1. Sm3Rh2 (R-3): r2SCAN meta-GGA minimum Sm–Rh interatomic distance 2.85 Å
2. cubic Y2O3, point defect Ca_{Y}: PBE0 (remark: the host may rearrange around Ca_Y(+1)) donor level (0/+1) above Ev 0.75 eV
3. V6Mo5Sn (Immm): r2SCAN meta-GGA atomic volume 14.7 Å3/atom
4. Sr2AgP (R-3m): r2SCAN+rVV10 bulk modulus B 30 GPa
5. Li2CaSiSe4 (I-42m): HSE06 hybrid DFT theoretical band gap Eg 2.74 eV
6. TiSb2/Ge (100): r2SCAN meta-GGA interface energy per unit area 0.88 J m⁻²
7. Ni3P (Cmcm): r2SCAN meta-GGA interband part of Im ε(ω) at a photon energy of 0.5 eV 41, interband part of Im ε(ω) at a photon energy of 0.75 eV 45, interband part of Im ε(ω) at a photon energy of 1 eV 38, interband part of Im ε(ω) at a photon energy of 1.25 eV 34, interband part of Im ε(ω) at a photon energy of 1.5 eV 27, interband part of Im ε(ω) at a photon energy of 2 eV 17
8. MgCo4(P2O7)4 (P1): r2SCAN+U average Bader volume per Mg atom 5.7 Å^3, average Bader volume per Co atom 7.6 Å^3, average Bader volume per P atom 2.8 Å^3, average Bader volume per O atom 15.3 Å^3
9. Ca4Co3C5 (P-1): r2SCAN meta-GGA shear modulus G 34.9 GPa, Young modulus 91.7 GPa, transverse contraction ratio 0.31, mass density 3.48 g/cc, incompressibility K 80.3 GPa, AU 3.3
10. Ca2N (R-3m): r2SCAN+rVV10 bulk modulus B 37 GPa [lab value: bulk modulus = 45 GPa (synchrotron powder XRD in a diamond-anvil cell at room temperature)]
11. In4Sb3As (P-43m), at 600 K: r2SCAN+rVV10 lattice component of thermal conductivity (κl) 4.6 W/mK, isotopically pure lattice thermal conductivity 4.6 W/mK, lattice thermal conductivity at a grain size of 100 nm 2.4 W/mK, phonon thermal diffusivity Dph 3.7 mm²/s, constant-volume heat capacity 1.24 MJ/(m³ K), specific-heat-weighted anharmonic phonon linewidth in percent of frequency 2.9
12. C6H6GaIO2 (P-1): DFT-LDA (remark: doubtful) direction-averaged hole mass mh (harmonic mean) 3.009 m_e